Computed values

1. SrP (P-62m): r2SCAN electron effective mass for density of states calculations 0.517 m0, electron effective mass in the lightest direction 0.14 m0, electron effective mass in the heaviest direction 1.09 m0, vertical energy gap from the conduction band edge to the next band up 0.45 eV, m*_DOS,h 1.085 m0, m_h* along the lightest direction 0.454 m0
2. orthorhombic Li2SiS3 (Cmc21, #36): r2SCAN electron effective mass for density of states calculations 1.63 m0, electron effective mass in the lightest direction 0.51 m0, electron effective mass in the heaviest direction 0.86 m0, vertical energy gap from the conduction band edge to the next band up 0.50 eV, m*_DOS,h 2.71 m0, m_h* along the lightest direction 0.86 m0
3. monoclinic Cd4CsAs2I3 (C2, #5): r2SCAN+rVV10 electron effective mass for density of states calculations 0.12 m0, electron effective mass in the lightest direction 0.11 m0, electron effective mass in the heaviest direction 0.15 m0, vertical energy gap from the conduction band edge to the next band up 2.42 eV, m*_DOS,h 1.50 m0, m_h* along the lightest direction 0.68 m0
4. orthorhombic Mo2SBr2 (Cmcm, #63): r2SCAN+rVV10 electron effective mass for density of states calculations 2.58 m0, electron effective mass in the lightest direction 0.93 m0, electron effective mass in the heaviest direction 34.28 m0, vertical energy gap from the conduction band edge to the next band up 0.15 eV, m*_DOS,h 1.99 m0, m_h* along the lightest direction 0.26 m0
5. monoclinic Y2Se3Br (C2/m, #12): r2SCAN electron effective mass for density of states calculations 3.08 m0, electron effective mass in the lightest direction 0.19 m0, vertical energy gap from the conduction band edge to the next band up 2.27 eV, m*_DOS,h 1.42 m0, m_h* along the lightest direction 0.35 m0, splitting between the top two valence bands at the VBM 0.18 eV
6. scotlandite (PbSO3): r2SCAN electron effective mass for density of states calculations 0.97 m0, electron effective mass in the lightest direction 0.54 m0, electron effective mass in the heaviest direction 1.62 m0, vertical energy gap from the conduction band edge to the next band up 0.47 eV, m*_DOS,h 2.55 m0, m_h* along the lightest direction 1.20 m0
7. wurtzite GaSb: r2SCAN+rVV10 electron effective mass for density of states calculations 0.19 m0, electron effective mass in the lightest direction 0.09 m0, electron effective mass in the heaviest direction 0.97 m0, vertical energy gap from the conduction band edge to the next band up 0.08 eV, m*_DOS,h 0.64 m0, m_h* along the lightest direction 0.35 m0 [experiment: GaSb (F-43m): electron mass 0.042 m_e, hole mass 0.39 m_e (weighted average)]
8. SrCdSi2O6 (C2/c): r2SCAN electron effective mass for density of states calculations 0.43 m0, electron effective mass in the lightest direction 0.41 m0, electron effective mass in the heaviest direction 0.46 m0, vertical energy gap from the conduction band edge to the next band up 2.71 eV, m*_DOS,h 4.64 m0, m_h* along the lightest direction 1.90 m0
9. monoclinic FeLi4Sb2 (Cm, #8): r2SCAN electron effective mass for density of states calculations 4.91 m0, electron effective mass in the lightest direction 1.62 m0, electron effective mass in the heaviest direction 9.78 m0, vertical energy gap from the conduction band edge to the next band up 0.37 eV, m*_DOS,h 0.65 m0, m_h* along the lightest direction 0.35 m0
10. trigonal CaSr2H6 (P-3m1, #164): r2SCAN+rVV10 electron effective mass for density of states calculations 1.23 m0, electron effective mass in the lightest direction 0.52 m0, electron effective mass in the heaviest direction 0.53 m0, vertical energy gap from the conduction band edge to the next band up 1.81 eV, m*_DOS,h 0.35 m0, m_h* along the lightest direction 0.36 m0
11. cubic CuRb2SbCl6 (Fm-3m, #225): r2SCAN+rVV10 electron effective mass for density of states calculations 0.96 m0, electron effective mass in the lightest direction 0.38 m0, electron effective mass in the heaviest direction 0.38 m0, vertical energy gap from the conduction band edge to the next band up 2.21 eV, m*_DOS,h 1.14 m0, m_h* along the lightest direction 0.43 m0
12. orthorhombic Ta3Pb2CsO10 (Amm2, #38): r2SCAN electron effective mass for density of states calculations 1.69 m0, electron effective mass in the lightest direction 0.41 m0, vertical energy gap from the conduction band edge to the next band up 0.00 eV, m*_DOS,h 1.93 m0, m_h* along the lightest direction 0.56 m0, splitting between the top two valence bands at the VBM 0.22 eV
13. alpha-ZrNCl (Pmmn): r2SCAN+D4 electron effective mass for density of states calculations 1.55 m0, smallest splitting between the lowest and next conduction bands near the conduction band minimum 1.07 eV, electron effective mass in the lightest direction 0.35 m0, vertical energy gap from the conduction band edge to the next band up 1.24 eV, m*_DOS,h 1.59 m0, smallest energy separation to the next band among states near the valence band maximum 0.94 eV
14. HgV2O6 (C2/m): r2SCAN electron effective mass for density of states calculations 10.77 m0, electron effective mass in the lightest direction 3.81 m0, electron effective mass in the heaviest direction 28.61 m0, vertical energy gap from the conduction band edge to the next band up 0.13 eV, m*_DOS,h 6.51 m0, m_h* along the lightest direction 2.60 m0
15. trigonal Y2CBr2 (P-3m1, #164): r2SCAN+rVV10 electron effective mass for density of states calculations 1.63 m0, electron effective mass in the lightest direction 0.38 m0, electron effective mass in the heaviest direction 2.49 m0, vertical energy gap from the conduction band edge to the next band up 3.42 eV, m*_DOS,h 5.56 m0, m_h* along the lightest direction 1.42 m0
16. CuTe2I (P21/c): r2SCAN+rVV10 electron effective mass for density of states calculations 1.47 m0, electron effective mass in the lightest direction 0.72 m0, electron effective mass in the heaviest direction 3.54 m0, vertical energy gap from the conduction band edge to the next band up 0.55 eV, m*_DOS,h 5.30 m0, m_h* along the lightest direction 1.09 m0
17. beta-PbO (Pbcm, #57): r2SCAN electron effective mass for density of states calculations 1.04 m0, electron effective mass in the lightest direction 0.29 m0, electron effective mass in the heaviest direction 0.51 m0, vertical energy gap from the conduction band edge to the next band up 0.06 eV, m*_DOS,h 4.68 m0, m_h* along the lightest direction 1.73 m0
18. trigonal InCaTeI2 (P-3m1, #164): r2SCAN+rVV10 electron effective mass for density of states calculations 0.38 m0, electron effective mass in the lightest direction 0.17 m0, electron effective mass in the heaviest direction 12.38 m0, vertical energy gap from the conduction band edge to the next band up 0.86 eV, m*_DOS,h 3.21 m0, m_h* along the lightest direction 2.51 m0
19. hexagonal PtSe2 (P63mc, #186): r2SCAN+rVV10 electron effective mass for density of states calculations 0.73 m0, electron effective mass in the lightest direction 0.21 m0, electron effective mass in the heaviest direction 0.24 m0, vertical energy gap from the conduction band edge to the next band up 1.25 eV, m*_DOS,h 1.47 m0, m_h* along the lightest direction 0.37 m0
20. delafossite CrCuO2: r2SCAN+U electron effective mass for density of states calculations 3.10 m0, smallest splitting between the lowest and next conduction bands near the conduction band minimum 0.00 eV, electron effective mass in the lightest direction 0.98 m0, electron effective mass in the heaviest direction 1.22 m0, vertical energy gap from the conduction band edge to the next band up 0.36 eV, m*_DOS,h 9.17 m0
21. GeP2Br2 (P21): r2SCAN+rVV10 electron effective mass for density of states calculations 0.76 m0, electron effective mass in the lightest direction 0.21 m0, electron effective mass in the heaviest direction 13.42 m0, vertical energy gap from the conduction band edge to the next band up 0.43 eV, m*_DOS,h 1.60 m0, m_h* along the lightest direction 0.17 m0
22. orthorhombic BiTeI (Pnma, #62): r2SCAN+rVV10 electron effective mass for density of states calculations 0.91 m0, electron effective mass in the lightest direction 0.21 m0, electron effective mass in the heaviest direction 0.54 m0, vertical energy gap from the conduction band edge to the next band up 0.26 eV, m*_DOS,h 1.87 m0, m_h* along the lightest direction 0.60 m0
23. beta-PtI2 (P21/c, #14): r2SCAN+D4 electron effective mass for density of states calculations 2.83 m0, smallest splitting between the lowest and next conduction bands near the conduction band minimum 0.00 eV, electron effective mass in the lightest direction 0.52 m0, electron effective mass in the heaviest direction 2.53 m0, vertical energy gap from the conduction band edge to the next band up 0.04 eV, m*_DOS,h 6.06 m0
24. Bi2NiMnO6 (R3): r2SCAN+U electron effective mass for density of states calculations 0.88 m0, smallest splitting between the lowest and next conduction bands near the conduction band minimum 1.32 eV, electron effective mass in the lightest direction 0.69 m0, electron effective mass in the heaviest direction 0.72 m0, vertical energy gap from the conduction band edge to the next band up 1.50 eV, m*_DOS,h 4.93 m0
25. tetragonal CdP2 (I4122, #98): r2SCAN+rVV10 electron effective mass for density of states calculations 0.50 m0, electron effective mass in the lightest direction 0.13 m0, electron effective mass in the heaviest direction 0.97 m0, vertical energy gap from the conduction band edge to the next band up 1.86 eV, m*_DOS,h 0.97 m0, m_h* along the lightest direction 0.38 m0
26. monoclinic BiKS2 (C2/c, #15): r2SCAN+rVV10 electron effective mass for density of states calculations 1.12 m0, electron effective mass in the lightest direction 0.26 m0, electron effective mass in the heaviest direction 2.79 m0, vertical energy gap from the conduction band edge to the next band up 0.02 eV, m*_DOS,h 1.43 m0, m_h* along the lightest direction 0.87 m0
27. monoclinic Sn3CaGeTe5 (Cm, #8): r2SCAN+rVV10 electron effective mass for density of states calculations 0.43 m0, electron effective mass in the lightest direction 0.07 m0, electron effective mass in the heaviest direction 1.27 m0, vertical energy gap from the conduction band edge to the next band up 0.37 eV, m*_DOS,h 0.30 m0, m_h* along the lightest direction 0.05 m0
28. trigonal CdSb2Br2 (P-3m1, #164): r2SCAN+D4 electron effective mass for density of states calculations 0.19 m0, smallest splitting between the lowest and next conduction bands near the conduction band minimum 1.32 eV, electron effective mass in the lightest direction 0.20 m0, electron effective mass in the heaviest direction 0.21 m0, vertical energy gap from the conduction band edge to the next band up 1.44 eV, m*_DOS,h 1.50 m0
29. InTeI (Pmn21): r2SCAN+rVV10 electron effective mass for density of states calculations 0.26 m0, electron effective mass in the lightest direction 0.22 m0, electron effective mass in the heaviest direction 0.33 m0, vertical energy gap from the conduction band edge to the next band up 0.54 eV, m*_DOS,h 2.02 m0, m_h* along the lightest direction 0.59 m0
30. rhombohedral CsIO3 (R3m, #160): r2SCAN+rVV10 electron effective mass for density of states calculations 1.10 m0, electron effective mass in the lightest direction 0.61 m0, electron effective mass in the heaviest direction 0.68 m0, vertical energy gap from the conduction band edge to the next band up 0.00 eV, m*_DOS,h 1.08 m0, m_h* along the lightest direction 0.74 m0
31. tetragonal BiOBr (P4/nmm, #129): r2SCAN+D4 electron effective mass for density of states calculations 0.49 m0, smallest splitting between the lowest and next conduction bands near the conduction band minimum 0.43 eV, electron effective mass in the lightest direction 0.26 m0, electron effective mass in the heaviest direction 1.68 m0, vertical energy gap from the conduction band edge to the next band up 0.44 eV, m*_DOS,h 3.48 m0
32. LiNbO3-type SnZnO3: r2SCAN electron effective mass for density of states calculations 0.23 m0, electron effective mass in the lightest direction 0.23 m0, electron effective mass in the heaviest direction 0.23 m0, vertical energy gap from the conduction band edge to the next band up 4.54 eV, m*_DOS,h 7.32 m0, m_h* along the lightest direction 2.75 m0